DFT-r2SCAN run on Mo2TcC3 [No. 189] finished: formation energy = -0.1 eV/atom
r2SCAN+U+rVV10 run on Co2WCl7 [No. 13] finished: magnetisation = 0.27 T
PET-OMAD-S (machine-learned potential) run on TiCu2Al [No. 225], under 8 GPa (remark: without LO-TO splitting) finished: highest zone-center phonon frequency = 312 cm-1
DFT-HSE06 run on Ra4GaTe5 [No. 12] finished: theoretical least direct gap = 2.33 eV
DFT-r2SCAN run on CaPt3As2 [Imma] finished: density = 11.54 g/cm³, cohesive energy = 4.68 eV/atom, states at Fermi level = 0.41 per eV per atom
PET-MAD-S 1.6 (machine-learned potential) run on Au2S [No. 224], under 4 GPa finished: volume = 24 Å³/atom; vs experimental value: Au2S (Pn-3m) at ambient pressure: volume = 21.09 Å³/atom (diffraction)
DFT-r2SCAN run on Lu3YMg2B4 [No. 164] finished: density = 6.77 g/cm³, energy above competing phases = 83 meV/atom, cohesive energy = 4.94 eV/atom, states at Fermi level = 0.54 per eV per atom
DFT (LDA) run on ZrSSe [P3m1], sheet, 3 layers finished: cleavage energy = 0.2 J/m2
DFT-r2SCAN run on K2SiTe3 [No. 2] finished: formation energy = -0.8 eV/atom
r2SCANh run on layered LiCrO2 [No. 166] finished: theoretical band gap = 4.4 eV
rigid-ion Morse (force field) run on rutile GeO2 [No. 136], -3.6% (001) biaxial strain, out-of-plane dimension fixed finished: lowest optical phonon at the zone centre (negative if imaginary) = 226.9 cm⁻¹
DFT-PBE run on ordered Sn0.5Si0.5O2 [No. 141] finished: volume = 11 Å³/atom
DFT-r2SCAN run on CaCuIn2 [No. 63] finished: net magnetic moment = 0.0 μB/atom
r2SCAN+rVV10 run on SrMg2Cl6 [No. 162] finished: volume = 25 Å³/atom
PBEsol+DMFT at 600 K, paramagnetic run on LiNiVO4 [No. 74], double counting: following, kelvin: 600 finished: paramagnet's gap by DMFT = 2.7 eV, paramagnet's largest lasting local moment along one axis by DMFT = 1.8 μB, largest instantaneous local moment along one axis by DMFT = 1.88 μB
DFT-r2SCAN run on Cu3Mg2O6 [C2/m] finished: density = 4.77 g/cm³, cohesive energy = 4.39 eV/atom